compound & symmetry & theory & r2SCAN gap without the coupling [eV] & experiment \\
\hline
CuRhO2 & P63/mmc & DFT (r2SCAN) & 1.00 & CuRhO2 (3-layer polytype, R-3m): band gap 1.9 eV (powder, absorption edge in diffuse reflectance) \\
Ca2AuP & #11 & DFT (r2SCAN) & 0.79 & - \\
Ba2Cu2ThTe5 & #12 & DFT (r2SCAN) & 0.47 & - \\
SrBeAsH & #156 & DFT (r2SCAN) & 1.88 & - \\
RaCa4Te5 & #12 & DFT (r2SCAN) & 1.94 & - \\
NbO2 & #88 & DFT (r2SCAN) & 0.51 & NbO2 (distorted rutile, body-centred tetragonal, I41/a): band gap 0.85 eV (film, optical absorption) \\
K2Sb2(SO4)F6 & #14 & DFT (r2SCAN) & 4.92 & - \\
Fr5AgO2Te & P4/mmm & DFT (r2SCAN) & 1.02 & - \\
SbSeI & #62 & DFT (r2SCAN) & 1.65 & band gap 1.71 eV \\
Na3Li2AlSi2O8 & Cmce & DFT (r2SCAN) & 4.91 & - \\
Rb2YbCdAs2 & #115 & DFT (r2SCAN) & 0.15 & - \\
Zn2AsPO7 & #8 & DFT (r2SCAN) & 3.36 & - \\